Computed values

Task: estimate the DFT (r2SCAN) result for CuIr3Y2 in R-3m.
Answer: bulk modulus 182 GPa

Q: What does DFT (r2SCAN) give for Hf12O23 in P1?
A: The volume is 11.8 Å³ per atom.

Task: estimate the r2SCAN+U result for K3O4Pu in Cmmm.
Answer: net moment 0.00 μB per atom

Task: estimate the PBE+D3 result for zincochromite (Cr2O4Zn) (remark: without LO-TO splitting).
Answer: top optical phonon 662 cm⁻¹
Experimentally, Cr2O4Zn (Fd-3m) has a highest zone-centre phonon of 688 cm⁻¹ (cubic spinel, single crystal, 300 K, Raman scattering).

Task: estimate the r2SCAN+rVV10 result for Br2Ca2Te in P-3m1.
Answer: mean Bader charge (Ca) 1.52 e, mean Bader charge (Te) -1.45 e and mean Bader charge (Br) -0.80 e

Q: What does DFT (LDA) give for C14H12N2Se4 in P-1 (at 2 GPa)?
A: The mean electron mass is 0.75 electron masses.

Q: What does WC give for IrSi2 in Fm-3m?
A: The volume is 15.4 Å³ per atom.

Task: estimate the DFT (r2SCAN) result for Al2BrIS2 in Cm.
Answer: r2SCAN gap without the coupling 2.28 eV

Task: estimate the WC result for In3Ti4 in P6/mmm.
Answer: lowest optical phonon at the zone centre (negative if imaginary) 50.93 cm⁻¹

Task: estimate the DFT (r2SCAN) result for CaGa10Mg2 in Fmmm.
Answer: quadrupole coupling size (Mg) 1.22 MHz and highest NQR line (Mg) 0.351 MHz

Task: estimate the PET-MAD-S 1.6 (machine-learned potential) result for Cu2GaSnSr in Imm2 (using the SrAg2GaSn cell parameters).
Answer: lowest optical phonon at the zone centre (negative if imaginary) 22.55 cm⁻¹

Task: estimate the PBE0 result for CuGeF4 in C2/c.
Answer: net moment 0.17 μB per atom